Simulation summary

Compound; Space group; System; Functional; Remark; Result; measured
BaMg12; I4/mmm; (101) surface, ending in Mg over Mg and 4 Mg and, on the other side, ending in BaMg4 over Mg; DFT (r2SCAN); -; "surface energy averaged over both terminations 0.71 J/m²; mean tensile surface stress averaged over in-plane directions 0.3 N/m"; -
GeSeS; P21/c; interstitial H; hybrid DFT (HSE06); further charges may be stable; "(+1/-1) thermodynamic transition level above the valence band edge 1.87 eV; (+1/-1) thermodynamic transition level below the conduction band edge 0.74 eV"; -
Cd₂ZnTe₂S; Cmc2₁; -; derived from AMSET without the carriers' screening of phonons (r²SCAN's bands fitted to HSE06's, with spin-orbit coupling), and from the phonons' Boltzmann equation (r²SCAN+rVV10); -; ZT_max (n-type, T = 600 K, κ_ph scaled from 300 K) 0.161; -
α-zinc pyrovanadate; -; -; r²SCAN, Reuss's bound at 300 K; -; r2SCAN-calculated K_Reuss at 300 K 52.0 GPa; bulk modulus = 58 GPa (powder, synchrotron XRD under pressure)
AgZnVO4; I-4; Li on Zn's site; r²SCAN with HSE06 band edges; further charges may be stable; "(0/-1) thermodynamic transition level above the valence band edge 1.03 eV; (0/-1) thermodynamic transition level below the conduction band edge 2.73 eV"; -
ScCo₄In; F-43m; -; DFT (r2SCAN); -; "⟨q_Bader⟩(Sc) 1.52 e; ⟨q_Bader⟩(Co) -0.40 e; ⟨q_Bader⟩(In) 0.10 e"; -
Sb2S3; P-1; (001) surface, ending in S over S and Sb, from the bulk band edges; r²SCAN+rVV10; -; surface ionisation energy 5.64 eV; -
PtTiGeSi; P4mm; -; DFT (r2SCAN); -; "ρ 9.315 g cm⁻³; mean nearest-neighbour distance 2.565 Å; unit-cell parameter a 3.428 Å; cell length c 5.214 Å; Ti-site bond length averaged over the 6 nearest neighbours 2.644 Å"; -
Li₄AgF₅; C2/m; -; DFT (r2SCAN); -; calculated energy band gap 3.33 eV; -
Ti₂NbB₄; Immm; tantalum incorporated on the niobium sublattice, 1-in-5 replacement; DFT (r2SCAN); -; "unit-cell parameter a 3.061 Å; lattice constant b 3.283 Å; cell length c 13.81 Å; doped-site bond distance d_avg, averaged over the 12 nearest neighbours 2.438 Å; lattice volume change on a per-atom basis -0.130 %"; -
CaRh; Cmcm; -; DFT (r2SCAN); -; "Ca 3d contribution to N(E_F) in states per eV per Ca atom 0.16; Rh 4d contribution to N(E_F) in states per eV per Rh atom 0.59"; -
CaNi₂In₂; C2/m; -; DFT (r2SCAN); -; "ε_2^inter(3 eV) 9.4; ε_2^inter(5 eV) 5.8"; -